Calculated properties

[r2SCAN shifted to the HSE06 gap] Na5Ti2F13 [C2/m]: principal refractive index at 589 nm (axis inclined 25° to c) = 1.50, index of refraction at 589 nm along a principal axis tilted 32° from a = 1.51, refractive index for 589 nm light polarised parallel to the b-axis = 1.52
[r2SCAN shifted to the HSE06 gap] CrOSe [C2/m, no. 12]: refractive index n in the crystallographic c direction at λ = 589 nm = 2.80, refractive index for 589 nm light polarised parallel to the b-axis = 3.51, n(589 nm) for E ⊥ bc = 3.82
[r2SCAN shifted to the HSE06 gap] AgAl11O17 [Cmcm, no. 63]: refractive index at 589 nm for light polarized along a = 1.67, refractive index for 589 nm light polarised parallel to the b-axis = 1.66, refractive index n in the crystallographic c direction at λ = 589 nm = 1.67
[r2SCAN shifted to the HSE06 gap] RhPTe [Pca2_1, no. 29]: refractive index at 589 nm for light polarized along a = 5.77, refractive index for 589 nm light polarised parallel to the b-axis = 5.56, refractive index n in the crystallographic c direction at λ = 589 nm = 5.54
[r2SCAN shifted to the HSE06 gap] MgP [P4_2/mnm, no. 136]: n_o(589 nm) = 2.99, refractive index n in the crystallographic c direction at λ = 589 nm = 2.86
[r2SCAN shifted to the HSE06 gap] NaCeAgS3 [P2_1/m, no. 11]: index of refraction at 589 nm along a principal axis tilted 28° from a = 2.63, refractive index for 589 nm light polarised parallel to the b-axis = 2.84, principal refractive index at 589 nm (axis inclined 38° to c) = 3.58
[r2SCAN+rVV10 shifted to the HSE06 gap] Ba2CeMnS5 [Cmc2_1, no. 36]: refractive index at 589 nm for light polarized along a = 2.65, refractive index for 589 nm light polarised parallel to the b-axis = 2.74, refractive index n in the crystallographic c direction at λ = 589 nm = 2.55
[r2SCAN+rVV10 shifted to the HSE06 gap] Cs4Y3ScSe8 [R-3m, no. 166]: n_o(589 nm) = 2.50, refractive index n in the crystallographic c direction at λ = 589 nm = 2.40
[r2SCAN+U shifted to the HSE06 gap] Ba4Co6F19 [C2, no. 5]: refractive index n in the crystallographic c direction at λ = 589 nm = 3.73, refractive index for 589 nm light polarised parallel to the b-axis = 1.39, n(589 nm) for E ⊥ bc = 1.57
[r2SCAN+rVV10 shifted to the HSE06 gap] Y2CBr2 [P-3m1]: n_o(589 nm) = 2.56, refractive index n in the crystallographic c direction at λ = 589 nm = 2.64
[r2SCAN+rVV10 shifted to the HSE06 gap] C9H18Cu2N7 [P-1, no. 2]: index of refraction at 589 nm along a principal axis tilted 48° from a = 1.62, principal refractive index at 589 nm (axis inclined 38° to c) = 1.69, index of refraction at 45° to the b-axis for a wavelength of 589 nm = 1.71
[r2SCAN+U shifted to the HSE06 gap] Zn2MnNpO6 [R-3]: n_o(589 nm) = 3.35, refractive index n in the crystallographic c direction at λ = 589 nm = 2.51
[r2SCAN+rVV10 shifted to the HSE06 gap] C13H13NO2S [P2_1, no. 4]: refractive index for 589 nm light polarised parallel to the b-axis = 1.70, refractive index at 589 nm nearly normal to the bc plane = 1.87, principal refractive index at 589 nm (axis inclined 4° to c) = 2.11
[r2SCAN+rVV10 shifted to the HSE06 gap] CdAsBr [P2_1/m, no. 11]: index of refraction at 589 nm along a principal axis tilted 7° from a = 2.64, refractive index for 589 nm light polarised parallel to the b-axis = 2.80, n(589 nm) nearly ⊥ ab = 2.83
[r2SCAN+rVV10 shifted to the HSE06 gap] C21H13NOS2 [P-1]: index of refraction at 589 nm along a principal axis tilted 24° from a = 1.74, principal refractive index at 589 nm (axis inclined 30° to c) = 2.40, index of refraction at 32° to the b-axis for a wavelength of 589 nm = 2.72
[r2SCAN shifted to the HSE06 gap] bismuth tantalate [Cm, no. 8]: principal refractive index at 589 nm (axis inclined 21° to c) = 2.18, refractive index for 589 nm light polarised parallel to the b-axis = 2.19, index of refraction at 589 nm along a principal axis tilted 25° from a = 2.23
[r2SCAN shifted to the HSE06 gap] LiHoO2 [P2_1/c, no. 14]: refractive index for 589 nm light polarised parallel to the b-axis = 1.84, index of refraction at 589 nm along a principal axis tilted 47° from a = 1.84, principal refractive index at 589 nm (axis inclined 18° to c) = 1.86
[r2SCAN+rVV10 shifted to the HSE06 gap] Ba3YSb3 [C2/c]: index of refraction at 589 nm along a principal axis tilted 8° from a = 3.67, refractive index for 589 nm light polarised parallel to the b-axis = 3.89, n(589 nm) nearly ⊥ ab = 3.83
[r2SCAN shifted to the HSE06 gap] LuB12H12 [C2/c, no. 15]: principal refractive index at 589 nm (axis inclined 17° to c) = 1.77, index of refraction at 589 nm along a principal axis tilted 19° from a = 1.86, refractive index for 589 nm light polarised parallel to the b-axis = 2.07
[r2SCAN+rVV10 shifted to the HSE06 gap] WMo2Te6 [P3m1, no. 156]: n_o(589 nm) = 4.99, refractive index n in the crystallographic c direction at λ = 589 nm = 3.79
[r2SCAN shifted to the HSE06 gap] Ba2LuAg5S6 [C2/m, no. 12]: refractive index for 589 nm light polarised parallel to the b-axis = 2.63, index of refraction at 589 nm along a principal axis tilted 25° from a = 2.71, principal refractive index at 589 nm (axis inclined 31° to c) = 2.74
[r2SCAN shifted to the HSE06 gap] Na4Y3InO8 [R-3m]: n_o(589 nm) = 1.88, refractive index n in the crystallographic c direction at λ = 589 nm = 1.79
[r2SCAN+rVV10 shifted to the HSE06 gap] NaGaTeSe [Cc, no. 9]: principal refractive index at 589 nm (axis inclined 10° to c) = 2.55, refractive index at 589 nm nearly normal to the bc plane = 2.71, refractive index for 589 nm light polarised parallel to the b-axis = 2.73
[r2SCAN shifted to the HSE06 gap] α-MgH2 [P42/mnm]: n_o(589 nm) = 1.89, refractive index n in the crystallographic c direction at λ = 589 nm = 1.90; vs experiment: refractive index 1.95 (alpha, rutile type, at 589.3 nm, in the basal plane, optical measurement), refractive index 1.96 (alpha, rutile type, at 589.3 nm, along c, optical measurement)
[r2SCAN shifted to the HSE06 gap] Cs2KNaH4 [P2/m, no. 10]: index of refraction at 589 nm along a principal axis tilted 7° from a = 1.75, refractive index for 589 nm light polarised parallel to the b-axis = 1.75, n(589 nm) nearly ⊥ ab = 1.76
[r2SCAN shifted to the HSE06 gap] RbAgAc2F8 [Pmmm, no. 47]: refractive index at 589 nm for light polarized along a = 1.54, refractive index for 589 nm light polarised parallel to the b-axis = 1.53, refractive index n in the crystallographic c direction at λ = 589 nm = 1.54
[r2SCAN shifted to the HSE06 gap] SrCo4In2Ge4 [I-42m, no. 121]: n_o(589 nm) = 4.40, refractive index n in the crystallographic c direction at λ = 589 nm = 4.68
[r2SCAN shifted to the HSE06 gap] RbGa2P5O16 [Pc, no. 7]: principal refractive index at 589 nm (axis inclined 24° to c) = 1.57, index of refraction at 589 nm along a principal axis tilted 46° from a = 1.58, refractive index for 589 nm light polarised parallel to the b-axis = 1.59
[r2SCAN shifted to the HSE06 gap] AuPuF6 [P-1, no. 2]: index of refraction at 23° to the b-axis for a wavelength of 589 nm = 1.77, index of refraction at 589 nm along a principal axis tilted 52° from a = 1.91, principal refractive index at 589 nm (axis inclined 22° to c) = 2.12
[r2SCAN+rVV10 shifted to the HSE06 gap] Cs2TlYBr6 [P2_1/c, no. 14]: index of refraction at 589 nm along a principal axis tilted 11° from a = 1.86, principal refractive index at 589 nm (axis inclined 44° to c) = 1.87, refractive index for 589 nm light polarised parallel to the b-axis = 1.88
[r2SCAN+U shifted to the HSE06 gap] Na3FeRh2O6 [C2/m, no. 12]: n(589 nm, E ⊥ ab) = 2.07, refractive index at 589 nm for light polarized along a = 2.46, refractive index for 589 nm light polarised parallel to the b-axis = 2.46
[r2SCAN shifted to the HSE06 gap] Yb2O2(CO3) [Cmcm, no. 63]: refractive index at 589 nm for light polarized along a = 1.74, refractive index for 589 nm light polarised parallel to the b-axis = 1.83, refractive index n in the crystallographic c direction at λ = 589 nm = 1.89